Simulation summary

* Al1 As1: Boltzmann equation in r²SCAN share of the lattice thermal conductivity that is tunnelling between modes at 300 K by the Boltzmann equation in r2SCAN 0.32 %, ratio of the best direction's lattice thermal conductivity to the worst's at 300 K by the Boltzmann equation in r2SCAN 1.00, lattice thermal conductivity in its worst direction at 300 K by the Boltzmann equation in r2SCAN 101.82 W/(m K), mean width of the phonons, as a share of their frequency, at 300 K by the Boltzmann equation in r2SCAN 0.28 %, mean lattice thermal conductivity at 300 K by the Boltzmann equation in r2SCAN 101.82 W/(m K), mean lattice thermal conductivity in r2SCAN at 300 K in grains of 20 nm 9.43 W/(m K) [experiment: thermal conductivity = 84 W/(m K) (sphalerite, 300 K)]
* hexagonal Ca2 Ge3 La3 (No. 193): DFT-r2SCAN (remark: metallic, and in good metals electrons carry most of the heat) bulk over shear modulus 1.57, longitudinal sound speed 4.31 km/s, transverse sound speed 2.53 km/s, mean sound speed 2.81 km/s, Debye temperature 271 K, minimum lattice thermal conductivity 0.55 W/(m K)
* monoclinic ordered Pt3Si0.5Ge1.5 (No. 12), +1.6% uniaxial strain along [100]: DFT-r2SCAN lowest optical phonon at the zone centre (negative if imaginary) 46.79 cm⁻¹
* perovskite KTaO3: HLE17 computed smallest direct gap 2.960 eV [experiment: smallest direct gap = 4.35 eV (single crystal, spectroscopic ellipsometry)]
* tetragonal Co3 Ge4 Ni1 Y2 (No. 115): r²SCAN + spin-orbit coupling orbital moments (spins along c, Ni) 0.015 μB, orbital moments (spins along a, Ni) 0.006 μB
* tetragonal Co1 Cu1 Ge1 (No. 129): DFT-r2SCAN colour CIELAB (L*) 79, colour CIELAB (a*) 1, colour CIELAB (b*) 3, colour CIELAB (C*) 4
* tetragonal Ba2 Cu1 O2 Se1 (No. 123), at 600 K: DFT-r2SCAN median free path (heat carriers) 6.6 nm, median speed (heat carriers) 2.2 km/s, median lifetime (heat carriers) 3.1 ps
* MoCoP (P-62m), (11-21) surface: RPBE adsorption energy of N by RPBE -1.13 eV
* P-6m2 WN(0001) on Pm-3m Ni3Si(111): r²SCAN+rVV10 work of separation 5.65 J/m², shortest distance across 2.41 Å, contact potential 0.153 eV
* tetragonal Al2 Fe1 Ir2 Ni1 V2 (No. 115): DFT-r2SCAN states at Fermi level with spin-orbit coupling 0.70 per eV per atom, cohesive energy with spin-orbit coupling 5.38 eV/atom
* tetragonal Ba2 Co1 F6 (001) (No. 139), top layer F, then Ba and, on the other side, top layer CoF2, then F: r²SCAN+U mean surface energy 0.68 J/m², empty surface states below conduction bottom 0.80 eV, mean tensile surface stress averaged over directions 1.7 N/m
* Ti2SnS4 (C2/m): DFT-r2SCAN field gradient Vzz (Ti) -1.67 ×10²¹ V/m², field gradient's asymmetry (Ti) 0.22, quadrupole coupling size (Ti) 9.96 MHz, highest NQR line (Ti) 2.12 MHz, field gradient Vzz (Sn) -13.1 ×10²¹ V/m², field gradient's asymmetry (Sn) 0.84
* orthorhombic Ni1 Yb1 (No. 62): DFT-r2SCAN formation energy -0.26 eV/atom [experiment: formation enthalpy = -56 kJ/mol (direct reaction calorimetry)]
* Mg14NiVO16 (P4/mmm): r²SCAN+U elastic constant (C11) 325 GPa, elastic constant (C12) 94.5 GPa, elastic constant (C13) 93.3 GPa, elastic constant (C33) 325 GPa, elastic constant (C44) 144 GPa, elastic constant (C66) 144 GPa
* orthorhombic Zn5 Zr3 (No. 65): DFT-r2SCAN plasma frequency 3.56 eV, rms Fermi velocity 4.72 ×10⁵ m/s, resistivity times mean free path 18.8 ×10⁻¹⁶ Ω m², lowest plasma frequency 3.35 eV, highest plasma frequency 3.67 eV, resistivity times mean free path along best axis 17.4 ×10⁻¹⁶ Ω m²
* trigonal C7H10Cl3NO4 (No. 144): r²SCAN+rVV10 mean Bader basin volume (C) 6.9 Å³, mean Bader basin volume (H) 5.2 Å³, mean Bader basin volume (O) 17.1 Å³, mean Bader basin volume (N) 9.7 Å³, mean Bader basin volume (Cl) 28.6 Å³
* tetragonal Bi2O2Se (103) with a rhombohedral GeTe (11-20) overlayer: r²SCAN+rVV10 work of separation 0.559 J/m², shortest distance across 1.92 Å
* tetragonal Au1 Hf3 Ru2 (No. 123): MACE-MPA-0 (machine-learned potential) elastic constant C44 54.98 GPa, Poisson's ratio (Hill average) 0.352, longitudinal speed of sound in a polycrystal 3.990 km/s, transverse speed of sound in a polycrystal 1.906 km/s, elastic Debye temperature 243.3 K
* triclinic Al2 Ru3 Si3 (No. 2), Si on the Al site, site 2i at 0.42 0.67 0.06: DFT-HSE06 (remark: further charges may be stable) transition level above valence band (+1/0) 0.60 eV, transition level below conduction band (+1/0) 0.00 eV
* orthorhombic V2C (001), top layer V, then C: DFT-r2SCAN tensile surface stress averaged over directions 3.2 N/m
* HgZn3Te4 (Pmn21), Te on Zn's site, site 2a at 0 0.83 0.5, in the growth that favours it most: r²SCAN+rVV10 with HSE06 band edges formation energy with Fermi level at valence band top (charge +2) 1.15 eV, formation energy with Fermi level at valence band top (charge +1) 1.30 eV, formation energy with Fermi level at valence band top (charge 0) 1.65 eV, formation energy with Fermi level at valence band top (charge -1) 2.94 eV, formation energy with Fermi level at valence band top (charge -2) 3.95 eV
* rhombohedral Al12 Ir1 Mg16 (No. 160): DFT-r2SCAN electrons per atom (filled shells, Ir 5d) 8.4, band centre from the Fermi level (filled shells, Ir 5d) -2.87 eV, electrons per atom (filled shells, Al 3p) 3.0, band centre from the Fermi level (filled shells, Al 3p) -3.31 eV
* A15 Nb3Bi: DFT-r2SCAN states at the Fermi level 0.31 per eV per atom
* monoclinic Fr2 Hg3 Po2 (No. 12): r²SCAN+rVV10 nearest neighbours (Hg–Hg) 2.76 Å, nearest neighbours (Hg–Po) 2.98 Å, nearest neighbours (Fr–Hg) 3.80 Å